Calculated properties

Calculations on antifluorite Li$_2$Se [Fm-3m] with DFT-PBEsol yield a single-crystal elastic constant C44 of 28.35 GPa, a Poisson's ratio (Hill) of 0.195, a polycrystalline longitudinal elastic wave velocity v$_l$ of 4.921 km s⁻¹, a v$_t$ (polycrystal) of 3.028 km s⁻¹ and a θ$_D$^el of 383.0 K. With PET-MAD-S 1.6 (machine-learned potential), we obtain for TaMoC$_2$ [R3m] a single-crystal elastic constant C44 of 48.51 GPa, a Poisson's ratio (Hill) of 0.416, a polycrystalline longitudinal elastic wave velocity v$_l$ of 5.463 km s⁻¹, a v$_t$ (polycrystal) of 2.068 km s⁻¹ and a θ$_D$^el of 294.4 K. With PET-OMat-S (machine-learned potential), we obtain for ZnCa$_2$P$_2$ [I4/mmm] a single-crystal elastic constant C44 of 4.26 GPa and a Poisson's ratio (Hill) of 0.331. With DFT-PBEsol, we obtain for cuprite Cu$_2$O a single-crystal elastic constant C44 of 4.76 GPa, a Poisson's ratio (Hill) of 0.478, a polycrystalline longitudinal elastic wave velocity v$_l$ of 4.686 km s⁻¹, a v$_t$ (polycrystal) of 0.954 km s⁻¹ and a θ$_D$^el of 139.3 K. Experiment gives Cu2O (Pn-3m) a C44 of 10.9 GPa (4 K, ultrasonic pulse echo), a Poisson's ratio of 0.455 (Cu2O type, Hill average from single-crystal elastic constants, ultrasonic pulse), a longitudinal speed of sound of 4.5 km/s (single crystal) and a Debye temperature of 187.8 K (cubic, single crystal, 293 K, from elastic constants, from Hill average of single-crystal elastic constants, ultrasonic pulse). Calculations on NaCl with DFT-PBEsol yield a single-crystal elastic constant C44 of 11.94 GPa, a Poisson's ratio (Hill) of 0.254, a polycrystalline longitudinal elastic wave velocity v$_l$ of 4.585 km s⁻¹, a v$_t$ (polycrystal) of 2.633 km s⁻¹ and a θ$_D$^el of 310.8 K. Experimentally, it has a C44 of 12.8 GPa (B1 rocksalt, 300 K, earlier experiment), a Poisson's ratio of 0.252 (rock salt, 297 K, Hill average from single-crystal constants, resonance), a longitudinal speed of sound of 4.63 km/s (298 K), a transverse speed of sound of 2.71 km/s (rock salt, 293 K) and a Debye temperature of 280 K (calorimetric, Debye fit near T = 0.3 theta). With DFT-PBEsol, we obtain for Al$_2$GaP$_2$Sb [P3m1] a single-crystal elastic constant C44 of 34.02 GPa, a Poisson's ratio (Hill) of 0.267, an empirically predicted hardness H$_V$ of 6.048 GPa, a polycrystalline longitudinal elastic wave velocity v$_l$ of 5.832 km s⁻¹, a v$_t$ (polycrystal) of 3.288 km s⁻¹ and a θ$_D$^el of 383.1 K. Calculations on WGeSi [P4/nmm] with PET-OMat-S (machine-learned potential) yield a single-crystal elastic constant C44 of 136.1 GPa, a Poisson's ratio (Hill) of 0.206, a polycrystalline longitudinal elastic wave velocity v$_l$ of 5.683 km s⁻¹, a v$_t$ (polycrystal) of 3.457 km s⁻¹ and a θ$_D$^el of 465.6 K. Calculations on NiPtRu$_2$ [P-6m2] with PET-OMAD-S (machine-learned potential) yield a single-crystal elastic constant C44 of 93.61 GPa, a Poisson's ratio (Hill) of 0.330, a polycrystalline longitudinal elastic wave velocity v$_l$ of 5.463 km s⁻¹, a v$_t$ (polycrystal) of 2.752 km s⁻¹ and a θ$_D$^el of 389.4 K. With DFT-PBEsol, we obtain for ilmenite SnMgO$_3$ a single-crystal elastic constant C44 of 72.20 GPa, an ω$_{max}$(Γ) of the simulation cell of 615.3 1/cm, a Poisson's ratio (Hill) of 0.280, a polycrystalline longitudinal elastic wave velocity v$_l$ of 6.782 km s⁻¹, a v$_t$ (polycrystal) of 3.751 km s⁻¹ and a θ$_D$^el of 553.8 K. Calculations on rock-salt RbBr with DFT-PBEsol yield a single-crystal elastic constant C44 of 3.98 GPa, a Poisson's ratio (Hill) of 0.287, a polycrystalline longitudinal elastic wave velocity v$_l$ of 2.608 km s⁻¹, a v$_t$ (polycrystal) of 1.426 km s⁻¹ and a θ$_D$^el of 138.2 K. Experiment gives it a C44 of 3.8 GPa (cubic, single crystal, 300 K), a Poisson's ratio of 0.298 (NaCl structure, polycrystal, 298 K, Voigt-Reuss-Hill average of single-crystal constants, from single-crystal elastic constants), a longitudinal speed of sound of 2.591 km/s (isotropic speed), a transverse speed of sound of 1.382 km/s (NaCl structure, polycrystal, derived from elastic constants and density, VRH average) and a Debye temperature of 131 K (calorimetric, limit T to 0 K). With PET-OMat-S (machine-learned potential), we obtain for CuBeS$_2$ [P-4m2] a single-crystal elastic constant C44 of 39.35 GPa, a Poisson's ratio (Hill) of 0.340, a polycrystalline longitudinal elastic wave velocity v$_l$ of 5.916 km s⁻¹, a v$_t$ (polycrystal) of 2.912 km s⁻¹ and a θ$_D$^el of 386.6 K. With MACE-MPA-0 (machine-learned potential), we obtain for Mg$_2$LaGe$_2$ [P-3m1] a single-crystal elastic constant C44 of 23.51 GPa, a Poisson's ratio (Hill) of 0.259, a polycrystalline longitudinal elastic wave velocity v$_l$ of 4.254 km s⁻¹, a v$_t$ (polycrystal) of 2.425 km s⁻¹ and a θ$_D$^el of 272.9 K.